DFT results

Q: What does r²SCAN with spin–orbit coupling give for C10H11N3O4 (P-1)?
A: The spin-orbit-induced spin splitting in the valence band is 0.00 meV, the valence-band spin-splitting coefficient α is 0.00 eV Å, the spin-orbit-induced spin splitting in the conduction band is 0.00 meV and the conduction-band spin-splitting coefficient α is 0.00 eV Å.

Task: estimate the r²SCAN+SOC result for CrB-type MnB (+3% biaxial strain in the (001) plane).
Answer: total magnetic moment per atom 1.06 μB per atom
Measurements on unstrained MnB (Cmcm) find a saturation moment per atom of 0.77 μB (10 K, vibrating-sample magnetometry).

Task: estimate the r²SCAN+U shifted to the HSE06 gap result for Mn2Ge2O7 (#12).
Answer: 589 nm refractive index for polarization 24° off the c-axis 1.97, real part of the refractive index for E ∥ b at 589 nm 2.09 and refractive index n at 17° from [100] (λ = 589 nm) 3.35

Q: What does r²SCAN give for cubic CaSiO3 perovskite?
A: The mean atomic volume is 9.1 Å³ per atom.
In the lab, CaSiO3 (P-1) shows a volume of 12.18 Å³/atom (diffraction).

Task: estimate the r²SCAN with spin–orbit coupling result for SrYAuTe2Se (Cmcm).
Answer: spin-orbit-induced spin splitting in the valence band 0.00 meV, valence-band spin-splitting coefficient α 0.00 eV Å, spin-orbit-induced spin splitting in the conduction band 0.00 meV and conduction-band spin-splitting coefficient α 0.00 eV Å

Task: estimate the DD-r²SCANH with spin-orbit coupling result for ThNBr (#129).
Answer: computed E_gap 4.32 eV

Q: What does r²SCAN give for the (001) surface of chalcopyrite CdGeP2 (I-42d) (ending in half a plane of P over CdGe)?
A: The perpendicular relaxation of the outermost phosphorus atoms away from the slab's central plane is 0.11 Å.

Q: What does r²SCAN give for Ag2CdGeS2Te2 (#42)?
A: The ρ is 5.464 g/cc, the average distance from each atom to its closest neighbor is 2.463 Å, the a is 8.299 Å, the lattice constant b is 8.722 Å, the c lattice constant is 12.09 Å and the average of the 4 shortest interatomic distances from the Cd site is 2.738 Å.

Task: estimate the r²SCAN result for Tb2O(SeO3)2 (P42/ncm) (remark: 4f levels left out).
Answer: pressure derivative of the band gap -52.9 meV/GPa, computed slope of E_g versus the natural logarithm of volume 6.10 eV, computed rate of change of the minimum vertical gap with the natural logarithm of volume 6.10 eV and K 115 GPa

Task: estimate the r²SCAN result for La4AgZn3 (P4/mmm).
Answer: single-crystal elastic constant C11 70.7 GPa, single-crystal elastic constant C12 40.4 GPa, single-crystal elastic constant C13 41.5 GPa, single-crystal elastic constant C33 66.7 GPa, single-crystal elastic constant C44 31.9 GPa and single-crystal elastic constant C66 33.2 GPa

Q: What does HSE06 give for the Nb 3d5/2 XPS peak of Mg3Nb6O11 (#164)?
A: The E_B measured from E_VBM is 202.87 eV.

Q: What does HISS give for CuSnBi (#166) (at 1.5 GPa)?
A: The mean atomic volume is 23.9 Å³ per atom.

Q: What does PBEsol give for a neutral Y vacancy in YAu2Al2 (I4/mmm) (25-atom cell, from the pure elements)?
A: The E_form is 3.86 eV.

Task: estimate the r²SCAN result for CrNi3Pd4 (#12).
Answer: mean Bader atomic volume of chromium 10.3 Å3, mean Bader atomic volume of nickel 11.3 Å3 and mean Bader atomic volume of palladium 15.7 Å3

Task: estimate the r²SCAN result for Sr5Cu2Zn5 (C2/m).
Answer: reflectivity at 450 nm 54 %, reflectivity at 550 nm 65 %, reflectivity at 633 nm 70 % and reflectivity at 650 nm 71 %

Q: What does r²SCAN+rVV10 give for CaTe (#216)?
A: The total magnetic moment per atom is 0.00 μB per atom.

Task: estimate the HSE06 result for the (10-14) surface of ZrNb3(PO4)6 (R3) (ending in 2 O over 2 P, from the bulk band edges).
Answer: surface ionization potential (IP) 6.23 eV

Q: What does r²SCAN+rVV10 give for C19H13BF2N2O2 (#9)?
A: The average net Bader charge per C atom is 0.19 e, the average net Bader charge per H atom is 0.08 e, the average net Bader charge per B atom is 2.45 e, the average net Bader charge per O atom is -1.23 e, the average net Bader charge per N atom is -1.44 e and the average net Bader charge per F atom is -0.86 e.

Q: What does r²SCAN+rVV10 give for CuCdAlS3 (#8)?
A: The bulk modulus is 79 GPa.

Q: What does HSE06 give for a Ge vacancy complexed with a F-for-O substitution in tetragonal GeO2 (remark: the host may rearrange around F_O–v_Ge(0); F_O–v_Ge can rearrange into a lower defect)?
A: The net magnetic moment of the defect with charge 0 is 1 Bohr magnetons.

Q: What does r²SCAN+rVV10 give for PbTiO4 (Pca21)?
A: The ρ is 7.65 g/cc, the energy above the convex hull of competing phases is 23 meV atom⁻¹ and the atomisation energy per atom is 5.42 eV atom⁻¹.

Q: What does r²SCAN give for Ca2MnAs2 (Ibam)?
A: The pressure derivative of the band gap is -35.7 meV/GPa, the computed slope of E_g versus the natural logarithm of volume is 1.92 eV, the computed rate of change of the minimum vertical gap with the natural logarithm of volume is 1.33 eV, the log-log slope of magnetic moment versus volume is 0.31 and the K is 53.9 GPa.

Q: What does HSEsol give for wurtzite AlAs (P63mc) (remark: without LO-TO splitting)?
A: The ω_max(Γ) is 371 1/cm.
Measurements on AlAs (zinc blende, F-43m) find a highest zone-centre phonon of 363 cm⁻¹ (Raman).

Task: estimate the r²SCAN result for Zr6MnSe2(11-20) surface (#189) (terminated by 2 Zr, with MnSe2 beneath and, on the other side, Zr-terminated, with 2 Zr beneath).
Answer: mean surface excess energy per unit area 1.32 J/m^2 and average tensile surface stress (τ_11 + τ_22)/2 1.6 N/m